BaAl(BO3)F2 [P-62c, #190]; GW (G₀W₀@r2SCAN); calculated direct band gap 10.03 eV; quasi-particle pole strength at the valence band top 0.81; QP weight at the CBM 0.87; calculated fundamental gap including spin–orbit effects 9.93 eV; calculated minimum direct band gap with spin-orbit coupling 10.02 eV; vs expt.: optical gap 7.52 eV (UV absorption edge)
H-LaBO3 [P21/m]; HSE06; calculated direct band gap 6.59 eV
Y6TeO12 [R-3, #148]; GW (G₀W₀@r2SCAN); calculated direct band gap 5.64 eV; quasi-particle pole strength at the valence band top 0.78; QP weight at the CBM 0.82; calculated fundamental gap including spin–orbit effects 5.50 eV; calculated minimum direct band gap with spin-orbit coupling 5.64 eV
Y2TeSeS [C2/m, #12]; HSE06; calculated direct band gap 2.72 eV; calculated fundamental gap including spin–orbit effects 2.42 eV; calculated minimum direct band gap with spin-orbit coupling 2.63 eV
Bi2Sn2TeS4 [P-3m1]; HSE06+D3; calculated direct band gap 0.96 eV; density ρ 6.59 g/cm3; formation energy ΔE_cp relative to the most competing phases 82 meV per atom
Rb3PS4 [Pnma, #62]; HSE06; calculated direct band gap 4.08 eV; calculated fundamental gap including spin–orbit effects 4.08 eV
Ca2SeI2 [R-3m]; HSE06; calculated direct band gap 4.56 eV; calculated fundamental gap including spin–orbit effects 3.47 eV; calculated minimum direct band gap with spin-orbit coupling 4.26 eV
GaSe2 [P21/c]; HSE06; calculated direct band gap 1.17 eV; calculated fundamental gap including spin–orbit effects 1.17 eV
AcSbS3 [Pna21]; r2SCAN+rVV10; calculated direct band gap 1.86 eV
La2CuFeO6 [P21/c]; HSE06; calculated direct band gap 1.84 eV
CaAg2(SeO3)2 [C2/m]; r2SCAN; calculated direct band gap 2.71 eV
TlNpSbO6 [Imma, #74]; HSE06; calculated direct band gap 3.03 eV